Computed values

ordered Sn₀.₂₅Ge₀.₇₅S [Pm] / evGW0@PBEsol / calculated band gap E_g: 1.4 eV; vs measured: Sn0.25Ge0.75S (Pnma): band gap = 1.4 eV (nanostructure, diffuse reflectance)
1T-S₂Zr, P_S center, at the chemical potential limit most favorable to the defect / r2SCAN+rVV10 with HSE06 band edges / defect formation energy at mid-gap: 1.69 eV
BaSn3 [P63/mmc] / r2SCAN / unscreened free-electron (Drude) plasma energy: 5.25 eV / minimum principal-axis bare plasma energy ħω_p,min: 2.67 eV / position of the lowest plasmon resonance: 11.26 eV / solar-weighted absorptance of an optically thick sample: 40 % / light transmittance τ_v of a 10 nm layer: 22 % / width of the hyperbolic frequency range: 0.55 eV
Sr(OH)Cl·4H₂O [P1̄] / r2SCAN+rVV10 shifted to the HSE06 gap / lowest photon energy with direct absorption coefficient α_dir ≥ 1 μm⁻¹: 6.51 eV / calculated E_onset − E_g: 0.16 eV / lowest photon energy with direct absorption coefficient α_dir ≥ 10 μm⁻¹: 7.09 eV / direct contribution to the absorption coefficient at 589 nm: 0.00 per μm / theoretical maximum power conversion efficiency of a 0.5 μm thick solar cell from direct absorption: 0.0 %
Br₆LiNaZn₂ [C2/c] / r2SCAN+rVV10 / absolute value of the nuclear quadrupole coupling constant of lithium: 0.085 MHz / highest NQR transition frequency for Li: 0.043 MHz / principal component of the electric field gradient at the zinc site: -2.44 ×10²¹ V/m² / asymmetry parameter η of the Zn EFG tensor: 0.77 / absolute value of the nuclear quadrupole coupling constant of zinc: 7.19 MHz / highest NQR transition frequency for Zn: 1.97 MHz
MoPt₉Sc₂ [P4/mmm] / r2SCAN / atomic volume: 16 A^3/atom
H₄La₂Se [R3̄m] / r2SCAN / Pugh's ratio B/G: 1.58 / longitudinal acoustic velocity: 4.88 km/s / transverse acoustic velocity: 2.86 km/s / mean sound velocity v_m: 3.17 km/s / θ_D: 379 K / κ_ph,min: 0.95 W/m·K
SmRh4B4 [P42/nmc] / r2SCAN / average on-site IFC (Sm): 130 N/m / average on-site IFC (Rh): 202 N/m / average on-site IFC (B): 139 N/m
Tl3Np2VSe6 [C2/m] / r2SCAN+rVV10 / occupation n_3d per V atom: 3.7 / centre of gravity of the occupied V 3d states with respect to the Fermi energy: -1.26 eV / occupation n_4p per Se atom: 4.5 / centre of gravity of the occupied Se 4p states with respect to the Fermi energy: -2.90 eV
tetragonal TiAlN₂(110) [rock salt (100)] grown on cubic NiAl(110) / r2SCAN+rVV10 / work per unit area to separate the interface into two free surfaces: 1.70 J m-2 / shortest distance across the interface: 2.01 Å / Φ(TiAlN₂) − Φ(NiAl): -2.41 eV
FeCo3 [Fm-3m] / r2SCAN, Reuss's bound at 300 K / r2SCAN Reuss-averaged bulk modulus at room temperature: 194.0 GPa
a-Ge₀.₃₈Te₀.₃₅Si₀.₂₇ / r2SCAN+rVV10 (remark: a learned potential made the glass; this method failed its lab check; its conductivities tend to be low) / harmonic (Allen-Feldman) thermal conductivity at 100 K: 0.154 W/m·K / harmonic (Allen-Feldman) thermal conductivity at 150 K: 0.166 W/m·K / harmonic (Allen-Feldman) thermal conductivity at 200 K: 0.171 W/m·K / harmonic (Allen-Feldman) thermal conductivity at 250 K: 0.173 W/m·K / harmonic (Allen-Feldman) thermal conductivity at 400 K: 0.177 W/m·K / harmonic (Allen-Feldman) thermal conductivity at 500 K: 0.177 W/m·K
Cs2HfF6 [P-3m1], Ba on Cs's site, in the growth that favours it most / r2SCAN with HSE06 band edges (remark: further charges may be stable) / formation energy E_f of the defect with charge +1 for a Fermi level at the top of the valence band: -6.51 eV / formation energy E_f of the defect with charge -1 for a Fermi level at the top of the valence band: 11.11 eV
N₃RuSr₃ [Cmcm] / HSE06 / calculated band gap E_g: 0.9 eV
MgZnSe2 [R3m] / r2SCAN+rVV10 / effective hole mass parallel to the ab plane: 0.66 m_e / hole effective mass along the c axis: 2.2 m_e
TiRuTe [F-43m] / QSGW with the vertex / QP energy gap at the vertex-corrected QSGW level: 1.12 eV / vertex-corrected QSGW direct band gap: 1.89 eV
Al₂Ba₂Bi₃ [C2/m] / r2SCAN+rVV10 / centre of gravity of the occupied Bi 6p states with respect to the Fermi energy: -2.44 eV
Ce₂N₂NpSe₂ [C2/m] / r2SCAN / N(E_F): 0.10 per eV per atom
Ce₂FeO₅ [Pnma] / r2SCAN+U / net magnetization: 0.0 Bohr magnetons per atom
Cu₅Mn [Cmmm] / PBEsol / softest optical mode frequency at q = 0 (negative if unstable): 155.5 cm⁻¹
Cl₅Fr₂Pd [P4/mmm] / r2SCAN+rVV10 / effective mass of electrons in the (001) plane: 25 m_e / m_e* along c: 0.053 m_e
AlPt₃Ta [Cmcm] / r2SCAN+SOC / electronic DOS in a window of about ±0.2 eV centered on the Fermi energy: 0.318 states/eV per atom
rhombohedral Bi [R-3m], +1.5% uniaxial strain along [1-100] / HSE06 (remark: without LO-TO splitting) / top zone-centre optical mode: 115 cm⁻¹; vs measured: unstrained Bi (rhombohedral, R-3m): highest zone-centre phonon = 90 cm⁻¹ (single crystal, 300 K, Raman scattering)
ordered AgBr₀.₅I₀.₅ [P4₂cm] / r2SCAN (remark: doubtful: it includes the strain energy of another functional's geometry) / formation energy from the elements: -0.4 eV per atom
InBi/Si(110) / r2SCAN / interface energy: 0.72 J m-2
cubic InAs(110) grown on tetragonal CdZnTe₂(100) [zincblende (110)], coincidence cell 2 / r2SCAN+rVV10 / reversible work per unit area to separate the interface into two free surfaces: 1.04 J m-2 / minimum film–substrate interatomic distance: 2.44 Å / interface dipole barrier: -0.11 eV
Ru₂Sc₄Sn₅ [P2/m] / r2SCAN / unscreened free-electron (Drude) plasma energy: 4.16 eV / minimum principal-axis bare plasma energy ħω_p,min: 2.61 eV / position of the lowest plasmon resonance: 14.48 eV / negative of the ratio of the real to the imaginary part of the permittivity at 633 nm: 0.05 / solar-weighted absorptance of an optically thick sample: 38 % / light transmittance τ_v of a 10 nm layer: 21 %
cubic Cu(111) grown on monoclinic Y₂SiO₅(201̄) / r2SCAN+rVV10 / shortest distance across the interface: 1.97 Å / potential step due to the interface dipole: 1.48 eV
inverse spinel Mg₂O₄Sn [Imma], Al_Sn center / r2SCAN with HSE06 band edges (remark: further charges may be stable) / emission linewidth at room temperature for electron capture by the 0 charge state: 0.72 eV
trigonal Te(101̄0) grown on cubic BaZrO₃(100) / r2SCAN+rVV10 / work per unit area to separate the interface into two free surfaces: 0.44 J m-2 / shortest distance across the interface: 2.71 Å / potential step due to the interface dipole: 0.31 eV
RhCuAl2 [Fm-3m] / r2SCAN / D_calc: 6.953 g/cm3 / mean nearest-neighbor separation: 2.576 Å / lattice parameter a: 5.949 Å / mean distance d_avg of the 8 nearest atoms from the Rh site: 2.576 Å
As₃Rh₄Sr₂Zn [P4̄m2] / r2SCAN / bulk resistivity at room temperature: 52 uOhm cm